DFT results

[r2SCAN meta-GGA] HfOsBe (Pnma): formation energy from the elements = -0.49 eV/atom
[a learned potential, which relaxed it where DFT didn't] NbMoSiP (P3m1): volume V from ML-potential-only geometry optimization = 15.21 Å3/atom, ML-potential formation energy at its own relaxed geometry = -0.598 eV/atom, ΔE_hull from MLFF-only structural relaxation = 162 meV per atom
[rev-vdW-DF2] InOCl2 (C2/m): magnetic moment = 0.00 Bohr magnetons per atom
[AMSET (r2SCAN's bands fitted to HSE06's, with spin-orbit coupling)] Ba2Mg2SnN4 (Ibam), temperature: 300, bands: hse06, carriers: electrons, doping: 19: Seebeck coefficient calculated with AMSET at 300 K and an electron concentration of 10¹⁹ cm⁻³ = -172 μV/K, maximum n-type power factor at 300 K (AMSET) = 12.7 μW/(cm K²), maximum n-type thermoelectric figure of merit at 300 K for an assumed κ_L = 0.22
[DFT (PBE)] GdBN2 (R-3m): volume per atom = 14.9 Å3/atom
[r2SCAN meta-GGA] MgFe3C (R-3m): ρ = 5.70 g/cm3, E_hull (compound itself excluded from the hull) = 127 meV per atom, E_coh per atom = 4.54 eV/atom, electronic density of states at the Fermi level N(E_F) = 0.32 per eV per atom
[HSE06 hybrid DFT] SrCaCl2F2 (P4mm): calculated band gap E_g = 7.21 eV
[r2SCAN+rVV10] Rh2P (Fm-3m), (111) slab: surface energy σ = 2.04 J m-2
[r2SCAN+U+rVV10] Rb2AgFeCl6 (P-3m1): maximum local magnetic moment = 4.06 μB, μ_0M = 0.00 T, energy gain of the FM state over the most stable alternative spin configuration = -7 meV per magnetic atom
[r2SCAN meta-GGA] L10 PdPt (P4/mmm): ρ = 16.58 g/cm3, mean distance to the closest neighbouring atom = 2.771 angstrom, mean Pd–neighbor distance (12 nearest neighbors) = 2.774 angstrom, mean Pt–neighbor distance (12 nearest neighbors) = 2.774 angstrom
[DFT (PBE)] KScO2 (R-3m): formation energy from the elements = -2.75 eV/atom
[DFT (PBEsol)] NaCl-type CsF: harmonic average of the effective mass of holes over crystal directions = 1.812 mₑ, isotropic shear modulus μ (Hill approximation) = 10.95 GPa, E_Hill = 28.80 GPa, elastic constant C11 = 50.36 GPa, elastic constant C12 = 13.88 GPa [expt.: shear modulus 9.61 GPa (NaCl structure, polycrystal, 298 K, Voigt-Reuss-Hill average of single-crystal constants, from single-crystal elastic constants), Young's modulus 25.41 GPa (NaCl structure, polycrystal, 298 K, Voigt-Reuss-Hill average of single-crystal constants, from single-crystal elastic constants), C11 44.06 GPa (NaCl structure, single crystal, 298 K, adiabatic, ultrasonic), C12 12.45 GPa (300 K)]
[DFT (PBE)] Na2TeO4 (Fddd): volume per atom = 16.2 Å3/atom [expt.: Na2TeO4 (Pbcn): volume 13.22 Å³/atom (diffraction)]
[PBE force theorem, Monte Carlo] Mn2FePd6Cu (I-4m2), transition: Néel: T_N (magnetic force theorem) = 427 K
[r2SCAN+rVV10] Cs2LiYCl6 (P-3m1): magnetic moment = 0.00 Bohr magnetons per atom
[r2SCAN+rVV10] Cs2Li2NiO4 (P-1): ρ = 4.27 g/cm3, E_hull (compound itself excluded from the hull) = 152 meV per atom, E_coh per atom = 3.76 eV/atom
[DFT (PBEsol)] B2PSb (R3m), +1% biaxial strain in the (0001) plane: elastic constant C33 = 309.7 GPa, elastic constant C44 = 97.84 GPa, strain energy E_s = 2.853 meV per atom, average in-plane normal stress (+ tensile, − compressive) = 3.105 GPa, Poisson's ratio (Voigt–Reuss–Hill average) = 0.158, polycrystalline longitudinal sound velocity = 7.337 km s⁻¹
[HSE06+D3] Tl2AgCuF6 (Fm-3m): maximum local magnetic moment = 1.23 μB, μ_0M = 0.00 T
[r2SCAN meta-GGA] Hf5MoSi4 (P4/m): magnetic moment = 0.00 Bohr magnetons per atom
[r2SCAN+rVV10] Cs2TlBi (Fm-3m): frequency of the lowest-lying optical mode = -30 cm^-1, wavenumber of the highest vibrational mode at the Brillouin zone center with TO–LO splitting = 76 cm^-1
[vdW-DF3-opt2] ScTaSe2S2 (C2/m): formation energy from the elements = -1.25 eV/atom
[DFT (PBEsol)] AlB2-type ScB2, +4.5% shear strain between [11-20] and [0001]: total EPC strength λ = 0.307, electron mean free path λ (300 K) = 13.45 nm
[DFT (PBE)] Ba2SrO3 (P-3m1), at 3 GPa: total (electronic + ionic) dielectric constant = 33.7
[LAK] half-Heusler TiPtSn (F-43m): volume per atom = 20.4 Å3/atom [expt.: volume 19.48 Å³/atom (diffraction)]